Simulation summary

tetragonal thallium thiogallate (TlGaS$_{2}$) (space group I$\bar{4}$m2, #119) by HSE -> calculated smallest direct gap 2.41 eV, calculated density 5.97 g cm⁻³; vs measured: TlGaS2 (C2/c): density 5.72 g/cm³ (single crystal, 293 K); TlGaS2 (monoclinic, C2/c): smallest direct gap 2.62 eV (single crystal, low temperature, exciton peak plus estimated exciton binding energy, exciton absorption)
triclinic TlRe$_{3}$Se$_{4}$Cl$_{2}$ (space group P$\bar{1}$, #2) by r²SCAN+rVV10 -> calculated smallest direct gap 1.81 eV
MnFeF8 (space group C2/m) by r²SCAN+U -> calculated smallest direct gap 0.99 eV
LaHO (space group Pnma) by GGA-PBE -> calculated smallest direct gap 3.74 eV
trigonal Rb$_{2}$K$_{2}$Nb$_{2}$O$_{7}$ (space group P$\bar{3}$m1, #164) by HSE -> calculated smallest direct gap 4.47 eV
triclinic GaSnO(BO$_{3}$) (space group P1, #1) by HSE -> calculated smallest direct gap 3.92 eV
cubic Dy$_{3}$Au$_{3}$Sb$_{4}$ (space group I$\bar{4}$3d, #220) by GGA-PBE (remark: 4f levels left out) -> calculated smallest direct gap 0.79 eV
Li5Si3B5O16 (space group P-4) by HSE -> calculated smallest direct gap 8.16 eV
monoclinic InBrF$_{2}$ (space group C2/m, #12) by HSE -> calculated smallest direct gap 4.22 eV
BiBO3 (space group Cc) by r²SCAN -> calculated smallest direct gap 4.10 eV
monoclinic MgHg(SeO$_{3}$)$_{2}$ (space group P2$_{1}$/c, #14) by HSE -> calculated smallest direct gap 4.60 eV
Sr3PbO4 (space group R3m) by HSE -> calculated smallest direct gap 2.90 eV
Sr2SiO3(CO3) (space group P21) by HSE -> calculated smallest direct gap 6.33 eV
BaLaCuTe3 (space group Cmcm) by HSEsol -> calculated smallest direct gap 1.56 eV, calculated density 6.14 g cm⁻³, energy above the lowest-energy combination of other phases -12 meV/atom
TlAgSe (space group P21/m) by HSE -> calculated smallest direct gap 1.55 eV
triclinic VReO$_{6}$ (space group P1, #1) by r²SCAN -> calculated smallest direct gap 1.96 eV
rhombohedral KAu$_{3}$S$_{2}$ (space group R$\bar{3}$m, #166) by HSEsol -> calculated smallest direct gap 3.71 eV, calculated density 6.47 g cm⁻³, energy above the lowest-energy combination of other phases -3 meV/atom
orthorhombic RbBiHf$_{2}$O$_{6}$ (space group Pmm2, #25) by HSEsol -> calculated smallest direct gap 5.06 eV, calculated density 8.88 g cm⁻³, energy above the lowest-energy combination of other phases 18 meV/atom
triclinic NH$_{4}$B$_{9}$N$_{9}$(BF$_{3}$)(B$_{2}$F$_{7}$) (space group P1, #1) by HSE -> calculated smallest direct gap 5.41 eV
orthorhombic lanthanum yttrium sulfide (LaYS$_{3}$) (space group Fddd, #70) by HSE -> calculated smallest direct gap 2.93 eV; vs measured: LaYS3 (P21/m): band gap 2.0 eV (at an unstated temperature)
rhombohedral rubidium azide (RbN$_{3}$) (space group R$\bar{3}$m, #166) by r²SCAN -> calculated smallest direct gap 4.71 eV
Tl2PdSe2 (space group Immm) by HSE -> calculated smallest direct gap 0.73 eV
Tl4UO5 (space group I4/m) by HSE -> calculated smallest direct gap 2.77 eV
trigonal Tl$_{2}$HgO$_{2}$ (space group P$\bar{3}$m1, #164) by HSE -> calculated smallest direct gap 2.56 eV